{"formula": "half-Heusler ScNiSb", "sg": "F-43m", "xc": "DFT-PBEsol", "remark": "without LO-TO splitting", "highest zone-center phonon [cm-1]": 247}
{"formula": "half-Heusler TiCoSb", "sg": "F-43m", "case": "at 8 GPa", "xc": "DFT-r2SCAN", "remark": "without LO-TO splitting", "highest zone-center phonon [cm-1]": 286, "experiment": "TiCoSb (half-Heusler, F-43m) at ambient pressure: highest zone-centre phonon = 264 cm⁻¹ (300 K, Raman spectroscopy)"}
{"formula": "rhombohedral AgAuSn", "sg": "R3m", "xc": "PET-MAD-S 1.6 (machine-learned potential)", "remark": "without LO-TO splitting", "highest zone-center phonon [cm-1]": 144}
{"formula": "hexagonal diamond Si", "case": "at 8 GPa", "xc": "DFT-PBEsol", "remark": "without LO-TO splitting", "highest zone-center phonon [cm-1]": 542, "experiment": "Si (4-layer polytype, P63/mmc) at ambient pressure: highest zone-centre phonon = 516 cm⁻¹ (powder, Raman at room temperature)"}
{"formula": "half-Heusler TiNiSi", "case": "at 5 GPa", "xc": "DFT-PBEsol", "remark": "without LO-TO splitting", "highest zone-center phonon [cm-1]": 361}
{"formula": "rhombohedral ZnGeN2", "sg": "R-3m", "xc": "DFT (LDA)", "remark": "without LO-TO splitting", "highest zone-center phonon [cm-1]": 643, "experiment": "ZnGeN2 (Pna21): highest zone-centre phonon = 785.9 cm⁻¹ (single crystal, polarized micro-Raman)"}
{"formula": "rock-salt NaBr", "sg": "Fm-3m", "xc": "DFT-PBE", "remark": "without LO-TO splitting", "highest zone-center phonon [cm-1]": 122, "experiment": "NaBr (Fm-3m): highest zone-centre phonon = 135 cm⁻¹ (film, far-infrared transmission)"}
{"formula": "ZrPtGe", "sg": "F-43m", "case": "at 12 GPa", "xc": "DFT-PBEsol", "remark": "without LO-TO splitting", "highest zone-center phonon [cm-1]": 240}
{"formula": "tetragonal PbIF", "sg": "P4/nmm", "xc": "HSE06+D3", "remark": "without LO-TO splitting", "highest zone-center phonon [cm-1]": 265}
{"formula": "hexagonal antiperovskite Ba3SbN", "xc": "r²SCAN+rVV10", "remark": "without LO-TO splitting", "highest zone-center phonon [cm-1]": 453}
{"formula": "monoclinic SnO2", "sg": "Cc", "xc": "DFT-PBEsol", "remark": "without LO-TO splitting", "highest zone-center phonon [cm-1]": 837, "experiment": "SnO2 (rutile, P42/mnm): highest zone-centre phonon = 779.5 cm⁻¹ (powder, 80 K, Raman spectroscopy)"}
{"formula": "trigonal RuMoCSi", "sg": "P3m1", "xc": "DFT-PBEsol", "remark": "without LO-TO splitting", "highest zone-center phonon [cm-1]": 590}